| crystal | space group | case | experimental value | theory | remark | highest zone-center phonon [cm-1] |
|---|---|---|---|---|---|---|
| C₄H₁₀Cl₂FeN₂ | No. 15 | - | - | r2SCAN+rVV10 | without LO-TO splitting | 3343 |
| CuAsSe4 | I-4 | - | - | PET-OMAD-S (machine-learned potential) | without LO-TO splitting | 260 |
| SmSF | P4/nmm | - | - | DFT-r2SCAN | without LO-TO splitting | 360 |
| C2H2CaO4 | P43212 | - | - | r2SCAN+rVV10 | without LO-TO splitting | 2997 |
| AgInC₄N₄ | No. 215 | P = 1.5 GPa | - | DFT (LDA) | without LO-TO splitting | 2280 |
| VRu₃Ge₂ | No. 123 | - | - | DFT-PBEsol | without LO-TO splitting | 310 |
| HgAl4As4S | R3m | on the lattice of HgGa4As4S | - | MACE-MPA-0 (machine-learned potential) | without LO-TO splitting | 402 |
| MgSnAsP | No. 24 | - | - | r2SCAN+rVV10 | without LO-TO splitting | 344 |
| InGa₃P₂As₂ | No. 156 | P = 4 GPa | - | GFN1-xTB (tight binding) | without LO-TO splitting | 385 |
| ZnGeTe₂ | No. 122 | - | - | r2SCANh | without LO-TO splitting | 165 |
| Ca3Zn2P4 | C2/m | - | - | DFT-PBEsol | without LO-TO splitting | 418 |
| SiCl₃ | No. 148 | - | - | HSE06+D3 | without LO-TO splitting | 621 |
| Sr2Mg(BO3)2 | R-3m | - | - | DFT-r2SCAN | has imaginary modes; without LO-TO splitting | 1271 |
| BaSnF₄ | No. 38 | - | BaSnF4 (P4/nmm): highest zone-centre phonon 467 cm⁻¹ (powder, Raman at ambient pressure) | DFT-PBEsol | without LO-TO splitting | 336 |
| In4AlSb5 | I-4m2 | +0.75% shear strain between [110] and [001] | - | PET-OMat-S+D3(BJ) (machine-learned potential) | without LO-TO splitting | 303 |
| Pb4CdSTe4 | R-3m | - | - | DFT-r2SCAN | without LO-TO splitting | 188 |